Calculated properties

Formula & Symmetry & Case & Theory & Remark & Result & lab value \\
\hline
Ba$_2$TiSeS$_3$ & Immm & - & r²SCAN+rVV10 & - & interband ε2 (0.5 eV) 3.4; interband ε2 (0.75 eV) 2.1; interband ε2 (1 eV) 1.4; interband ε2 (1.25 eV) 2.4; interband ε2 (1.5 eV) 5.2; interband ε2 (2 eV) 14 & - \\
YNi$_2$Ge$_2$ & I4/mmm & - & PET-OMAD-S (machine-learned potential) & - & volume 15.6 Å³ per atom & - \\
Hf$_2$As$_2$TeS & Imm2 & - & r²SCAN & - & nearest neighbours (As–As) 2.53 Å; nearest neighbours (Hf–S) 2.68 Å; nearest neighbours (Hf–As) 2.80 Å; nearest neighbours (Hf–Te) 2.83 Å & - \\
B3 zinc oxide & - & - & rigid-ion Morse (force field) & - & volume 11.7 Å³ per atom & ZnO (P63mc): volume = 11.80 Å³/atom (diffraction) \\
CuNiRu$_2$O$_6$ & Pc & - & r²SCAN+U & - & net magnetic moment 0.00 μB per atom & - \\
Ni2PdPtSi2 & P4mm & - & r²SCAN & - & formation energy -0.66 eV per atom & - \\
NbV3Ni8 & Immm & - & r²SCAN & - & volume 11.7 Å³ per atom & - \\
Sn2(PO4)Cl & Ama2 & holes & r²SCAN + spin-orbit coupling & - & highest power factor over relaxation time (300 K) 9.6 ×10¹⁰ W/(m K² s); highest power factor over relaxation time (600 K) 26 ×10¹⁰ W/(m K² s); highest power factor over relaxation time (900 K) 40 ×10¹⁰ W/(m K² s) & - \\
NaCdSbS$_3$ & C2/c & - & r²SCAN & - & static dielectric constant 14.6 & - \\
CaAl$_{12}$O$_{19}$ (calcium hexaaluminate) & P6$_3$mc & at T = 600 K & r²SCAN & - & frequency below which heat is carried (50%) 254 cm-1; frequency below which heat is carried (90%) 562 cm-1 & - \\
MgPd$_2$ & I4/mmm & - & r²SCAN & - & interband ε2 (3 eV) 9.1; interband ε2 (5 eV) 5.5 & - \\
LaZnAlGe$_2$ & P3m1 & - & r²SCAN & - & absorption of a small sphere in water (400 to 700 nm) 9.7 μm²/μm³; absorption of a small sphere in water (700 to 1350 nm) 3.6 μm²/μm³ & - \\
In$_5$GaAs$_2$P$_4$ & C2 & - & GGA-PBEsol & - & lowest optical phonon at the zone centre (negative if imaginary) 57.14 cm⁻¹ & - \\
La$_4$Fe$_3$Al$_{16}$ & P4/mmm & - & r²SCAN & - & electrons per atom (filled shells, Al 3p) 2.0; band centre from the Fermi level (filled shells, Al 3p) -2.93 eV & - \\
amorphous CaMgSi2O6 & - & Ti on Mg's site & HSE & this method failed its lab check; a learned potential made the glass; HSE06 spreads holes too much in silica & standard deviation over sites of the transition level above valence band (+2/+1) 0.11 eV; standard deviation over sites of the transition level above valence band (+1/0) 0.37 eV; standard deviation over sites of the transition level above valence band (0/-1) 0.58 eV & - \\
TlSe-type KInS2 & I4/mcm & - & r²SCAN & - & nearest neighbours (In–S) 2.50 Å; nearest neighbours (K–S) 3.36 Å & - \\
(110)-oriented MoNi$_2$Al surface & P4/mmm & 5.7 Å slab & MS-B86bl & - & density of states within about 0.2 eV of the Fermi level 0.768 states/eV per atom & - \\
Au$_2$GaAlO$_4$ & Pnnm & - & GGA-PBEsol & - & lowest optical phonon at the zone centre (negative if imaginary) 56.28 cm⁻¹ & - \\
Cs7Au5O2 & Immm & - & r²SCAN + spin-orbit coupling & The undoped crystal's own electrons and holes change the coefficient by 10 μV/K or more up to 10¹⁹ per cm³ at 900 K, and the second set's often at heavier doping and lower temperature too. Those values, of which some even have their sign reversed, hang on the gap, and on giving electrons and holes the same relaxation time. r2SCAN usually makes a gap too narrow. HSE06 gives these bands a gap of 1.71 eV & undoped conductivity over relaxation time (600 K) 0.00084 ×10¹⁸ per Ω m s; undoped conductivity over relaxation time (900 K) 0.030 ×10¹⁸ per Ω m s & - \\
CaLa$_3$C & P2$_1$/c & - & r²SCAN & - & formation energy -0.08 eV per atom & - \\
higher manganese silicide Mn$_4$Si$_7$ & - & - & r²SCAN & - & mean electron effective mass 6.30 electron masses & - \\
HfO2 & Pca21 & Ti on Hf's site next to a vacancy of Hf & HSE & the host may rearrange around Ti_Hf–v_Hf(-1); Ti_Hf–v_Hf can rearrange into a lower defect; the host may rearrange around v_Hf(-1); v_Hf can rearrange into a lower defect & binding energy (positive if they attract) (Ti_Hf(0) + v_Hf(-1) → Ti_Hf–v_Hf(-1)) 0.47 eV & - \\
Ba2Au6InGa & C2/m & - & r²SCAN & - & states at the Fermi level per eV per atom of its element (Ba 5d) 0.44; states at the Fermi level per eV per atom of its element (Au 5d) 0.063; states at the Fermi level per eV per atom of its element (In 5s) 0.067; states at the Fermi level per eV per atom of its element (In 5p) 0.55; states at the Fermi level per eV per atom of its element (Ga 4s) 0.086; states at the Fermi level per eV per atom of its element (Ga 4p) 0.50 & - \\
Y$_6$Bi$_5$Se & C2/m & - & r²SCAN+rVV10 & - & volume 29.9 Å³ per atom & - \\